DFT results

## Bi5Ir2O12 (C2/m)
r2SCAN results
energy above hull (E_hull): 47 meV per atom
E_coh: 4.27 eV per atom
D(EF): 0.24 per eV per atom
bare Sommerfeld coefficient: 10.6 mJ/(mol K²)
crystallographic density Dx: 9.79 g/cc
E_form (SOC): -1.010 eV per atom

## amorphous Ge17Ag10S73
r2SCAN+rVV10 results
remark: a learned potential made the glass
vibrational entropy S_vib at 300 K: 3.96 k_B per atom
zero-point energy: 40.2 meV per atom

## Ti₄Mo₅ (C2/m)
r2SCAN results
energy above hull (E_hull): 7 meV per atom
E_coh: 5.33 eV per atom
D(EF): 1.05 per eV per atom
bare Sommerfeld coefficient: 22.32 mJ/(mol K²)
crystallographic density Dx: 7.81 g/cc

## TiTa2Te4 (C2/m), (110) surface, 6.9 Å film
PBEsol+DMFT results
γel: 32.900 mJ/(mol K²)

## SrPtWO₆ (P312)
r2SCAN results
molar heat capacity at constant volume at 50 K: 36.0 J/(mol K)
molar heat capacity at constant volume at 100 K: 77.4 J/(mol K)
molar heat capacity at constant volume at 200 K: 134.1 J/(mol K)
molar heat capacity at constant volume at 298 K: 169.2 J/(mol K)
molar heat capacity at constant volume at 600 K: 207.0 J/(mol K)
molar heat capacity at constant volume at 1000 K: 217.8 J/(mol K)

## LaAl (Cmcm)
r2SCAN results
total e–ph coupling constant: 0.25
proportion of the total e-ph coupling strength λ carried by the three lowest-lying branches: 17 %
superconducting critical temperature Tc: 0.00 K
anisotropic superconducting transition temperature: 0.00 K
γ (with electron-phonon mass enhancement): 1.8 mJ/(K² mol of formula units)
N(EF) for both spins: 0.31 per eV per atom
observed: Sommerfeld coefficient = 2 mJ/(mol K²) (from the low-temperature heat capacity, on a single crystal)

## Pd₉InAl₂ (P4/mmm)
r2SCAN results
energy above hull (E_hull): 45 meV per atom
E_coh: 4.43 eV per atom
D(EF): 0.73 per eV per atom
bare Sommerfeld coefficient: 20.6 mJ/(mol K²)
crystallographic density Dx: 10.39 g/cc

## Ga₂Al₃P₅ (C2)
r2SCAN results
lowest optical-branch frequency at the BZ center (negative for an imaginary mode): 125.0 cm^-1
directionally averaged linear coefficient of thermal expansion (CTE) at 300 K: 3.887 ×10⁻⁶ K⁻¹
Grüneisen γ(300 K): 0.617
heat capacity at constant pressure (300 K): 209.8 J/(mol K)
S(298.15 K): 222.1 J/(mol K)